tetragonal K₂NaNiF₆ [I4/mmm] was studied in HSE06, where its calculated bandgap equals 2.8 eV.
Within LDA, FeNiCu2 [P4mm] is found to have a calculated bandgap of 0.0 eV.
rhombohedral Sr₄RuO₆ [R3̄c] was studied in r²SCAN, where its calculated bandgap equals 0.5 eV.
Within r²SCAN, tetragonal Ti₅C₄O [I4/m] is found to have a calculated bandgap of 0.0 eV.
monoclinic Na₂GeIr₂S₆ [C2/m] was studied in HSE06, where its calculated bandgap equals 2.6 eV.
CoAg5 [Cmmm] was studied in PBEsol (remark: not the ground state), where its calculated bandgap equals 0.0 eV.
Within GW (G0W0@r2SCAN), 14H-SiC [P3m1] is found to have a calculated bandgap of 3.0 eV. In experiments on SiC (4H, P63mc), the band gap is 3.2 eV (300 K).
Within LDA, orthorhombic CrMo₂Ru₆Si₃ [Immm] is found to have a calculated bandgap of 0.0 eV.
orthorhombic In₂Al₂GaAs₄Sb [Imm2] was studied in B1WC, where its calculated bandgap equals 1.2 eV.
Within HSE06, rhombohedral AlIrF₆ [R3̄] is found to have a calculated bandgap of 4.5 eV.
2H-LiTaS₂ was studied in GW (G0W0@PBE), where its calculated bandgap equals 1.1 eV.
TbCrTeO6 [P-31c] was studied in HSE06 (remark: 4f levels left out), where its calculated bandgap equals 4.5 eV.
Within B3LYP, orthorhombic BiCu₃O₂(SeO₃)₂Cl [Pmmn] is found to have a calculated bandgap of 3.0 eV.
Within MVS, orthorhombic TiO₂ [Pna2₁] (-1% uniaxial strain along [010]) is found to have a calculated bandgap of 4.0 eV. Experiment gives unstrained TiO2 (phase not stated) a band gap of 3.2 eV (pure).
Within HSE06, triclinic C₁₄H₁₁N₃O₂S [P1̄] is found to have a calculated bandgap of 2.8 eV.
Within DD-r2SCANH, orthorhombic KScHf₂O₆ [Imm2] is found to have a calculated bandgap of 6.5 eV.
Within PBEsol, Ga2AlN3 [I-4m2] (-0.8% uniaxial strain along [110]) is found to have a calculated bandgap of 2.4 eV. When Ga2AlN3 (alloy, P63mc) is measured, the band gap is 4.09 eV (film, photoluminescence peak).
Within TASK, Mg3Pt7 [C2/m] is found to have a calculated bandgap of 0.0 eV.
hexagonal Ni₂Sn [P6₃/mmc] was studied in r²SCAN, where its calculated bandgap equals 0.0 eV.
Within HSE06, monoclinic TlHgBrF₂ [P2₁/m] is found to have a calculated bandgap of 2.6 eV.
Within HSE06, trigonal InGa₂P₃ [P3m1] (+0.8% biaxial strain in the (0001) plane) is found to have a calculated bandgap of 1.8 eV.
monoclinic NiSc₅Nb₆O₂₄ [P2/c] was studied in r²SCAN, where its calculated bandgap equals 0.5 eV.
orthorhombic SrAgO₂ [Cmmm] was studied in HSE12 (remark: doubtful), where its calculated bandgap equals 0.4 eV.
Within HSE06, tetragonal YTaO₄ [I4₁/a] is found to have a calculated bandgap of 6.1 eV. In the lab, YTaO4 (phase not stated) shows an optical gap of 5.0 eV (luminescence excitation spectrum).